DFT results

rhombohedral zinc tantalate (ZnTa2O6) [R3] was studied in r2SCAN, where its cell volume per atom equals 12 Å3/atom. Measurements on ZnTa2O6 (Pbcn) find a volume of 11.32 Å³/atom (diffraction).
tetragonal BaPt4Si4 (110) [I4/m] (terminated by a half layer of Ba, with Pt beneath) was studied in r2SCAN, where its work function Φ equals 2.5 eV.
Within r2SCAN+rVV10, trigonal BiS2Ti [P3m1] is found to have a Bi-6s N(EF) per eV per Bi atom of 0.028, a Bi-6p N(EF) per eV per Bi atom of 0.65, a Ti-3d N(EF) per eV per Ti atom of 1.46 and a S-3p N(EF) per eV per S atom of 0.13.
Within r2SCAN+rVV10, melt-quenched amorphous lanthanum aluminum oxide (Al/(La+Al) = 0.1) (remark: a learned potential made the glass) is found to have a mean Z*_Al of 2.62 e, a mean Z*_La of 4.03 e and a mean Z*_O of -2.59 e.
Within r2SCAN+rVV10, monoclinic EuGe2Na4Te6 [C2] is found to have an average partial charge on sodium by Bader partitioning of 0.85 e, an average partial charge on europium by Bader partitioning of 1.45 e, an average partial charge on germanium by Bader partitioning of 0.39 e and an average partial charge on tellurium by Bader partitioning of -0.94 e.
tetragonal MgPt [P4/mmm] was studied in r2SCAN, where its density of states at the Fermi energy equals 0.28 per eV per atom.
triclinic C14H14BrNO3 [P-1] was studied in r2SCAN+rVV10, where its energy above hull (E_hull) equals 200 meV atom⁻¹, its cohesive energy equals 4.95 eV per atom and its mass per unit volume equals 1.69 g/cm3.
A Si_Al center in cubic AlF6Y [Fm-3m] was studied in r2SCAN with HSE06 band edges, where its unpaired electron number in the q = +1 state equals 0.00, its unpaired electron number in the q = 0 state equals 1 and its unpaired electron number in the q = -1 state equals 0.00.
Within r2SCAN, tetragonal InRhTi2 [P4/mmm] is found to have an electric field gradient Vzz at In of -11.2 ×10²¹ V/m², an In-site field-gradient asymmetry parameter of 0.00, an In quadrupolar coupling constant CQ (absolute value) of 209 MHz and a highest In NQR frequency of 34.9 MHz.
Within r2SCAN, tetragonal Pd2PrSi2 (101) [I4/mmm] (terminated by a half layer of Pr, with Pd beneath) is found to have a work function Φ of 2.8 eV.
Within PET-OMat-S+D3(BJ) (machine-learned potential), trigonal C6Si5Sn [P3m1] (-0.8% (0001) biaxial strain) is found to have a cell volume per atom of 11 Å3/atom.
Within a fit to the RPA's screening (on r2SCAN's bands), tetragonal AgGaMg2Te4 [I-42m] is found to have a range-separation parameter μ of 1.12 Å⁻¹.
Within r2SCAN, orthorhombic Fe2Ga3Sr [Cmcm] is found to have a shear modulus of elasticity of 47.6 GPa, a Young modulus of 118 GPa, a Poisson's ratio (μ) of 0.24, a mass per unit volume of 6.22 g/cm3, a bulk modulus under hydrostatic loading of 75.9 GPa and an AU of 0.36.
Within r2SCAN, tetragonal BaPt3Si [P4mm] is found to have a Ba-5d N(EF) per eV per Ba atom of 0.13, a Pt-5d N(EF) per eV per Pt atom of 0.13 and a Si-3p N(EF) per eV per Si atom of 0.18.
cubic Br6KRu [F-43m] was studied in r2SCAN+rVV10, where its energy above hull (E_hull) equals 49 meV atom⁻¹, its cohesive energy equals 2.75 eV per atom and its mass per unit volume equals 3.94 g/cm3.
SrLa3Ti4O12 [P1] was studied in r2SCAN+U, where its energy offset ΔE to the next same-spin valence band equals 0.00 eV.